{"compound": "tetragonal C4Nb2TaV", "space_group": "I-4m2", "method": "PET-OMAD-S (machine-learned potential)", "average volume per atom [Å^3/atom]": 11}
{"compound": "LiC", "space_group": "Immm", "system": "at 2 GPa", "method": "GGA-PBEsol", "average volume per atom [Å^3/atom]": 11, "experiment": "LiC (Immm) at ambient pressure: volume = 11.99 Å³/atom (diffraction)"}
{"compound": "GaAsH2Br2", "space_group": "C2221", "method": "r²SCAN", "average volume per atom [Å^3/atom]": 26}
{"compound": "KN3", "space_group": "R-3m", "method": "r²SCAN", "average volume per atom [Å^3/atom]": 20, "experiment": "KN3 (I4/mcm): volume = 16.62 Å³/atom (diffraction)"}
{"compound": "SrMg2N2", "space_group": "P-3m1", "system": "+1.6% biaxial strain in the (0001) plane", "method": "GGA-PBE", "average volume per atom [Å^3/atom]": 15}
{"compound": "rhombohedral BrClZr", "space_group": "R3m", "method": "r2SCAN+rVV10", "average volume per atom [Å^3/atom]": 23}
{"compound": "SbOBr", "space_group": "Pmn21", "method": "r2SCAN+rVV10", "average volume per atom [Å^3/atom]": 20}
{"compound": "zinc blende CdTe", "method": "r²SCAN", "average volume per atom [Å^3/atom]": 35, "experiment": "volume = 34.01 Å³/atom (diffraction)"}